crystal & space group & system & method & remark & calculated smallest direct gap [eV] & experimental value \\
\hline
SnPtS4 & P-3m1 & P = 2 GPa & r2SCAN+rVV10 & - & 1.552 & - \\
InGaS3 & Cmc21 & +1.5% biaxial strain in the (010) plane, other dimensions held & HSE12+SOC & - & 3.011 & unstrained InGaS3 (P61): band gap 2.73 eV (imaging spectroscopic ellipsometry) \\
CsGeSbI6 & P312 & at the lattice parameters of TlGeSbI6 & HSE06 & - & 2.819 & - \\
YInS3 & Pnma & - & PBEsol & - & 1.680 & - \\
AlBN2 & Pm & ε = +2% along [100], all other strain components zero & HSE06 & - & 4.258 & - \\
1T-platinum(IV) sulfide & P-3m1 & biaxially strained by +3% in the (10-10) plane, cell otherwise fixed & optB88-vdW & - & 0.783 & - \\
TlTeH & P-1 & +1.6% isotropic strain within the (100) plane & B3LYP & doubtful: the step to a band edge, which was taken from another method's bands, may not hold here & 1.054 & - \\
gallium monoxide (GaO) & Immm & - & HSE06 & - & 3.074 & - \\
CdAl4Sb4Se & R3m & - & LDA & - & 0.748 & - \\
BeGa2Te4 & I-4 & -1% isotropic strain within the (001) plane & GLLB-SC & - & 1.802 & - \\
Mg3P2O8 & Cmce & +2% isotropic strain within the (001) plane & HSE06 & - & 7.211 & - \\
Pb2SnS2Te & P-3m1 & (10-10) facet, 14.8 Å slab & SCAN+rVV10 & - & 1.130 & - \\
chlorine monofluoride (ClF) & P21/c & - & r2SCAN+rVV10 & - & 2.413 & - \\
Cd2Zn3SeTe4 & R3m & - & LDA & - & 0.467 & - \\
GaAlN2 & P4/nmm & +1.6% biaxial strain in the (001) plane, other dimensions held & sX-LDA & - & 2.850 & - \\
AuScS2 & R-3m & - & mBJ & - & 2.462 & - \\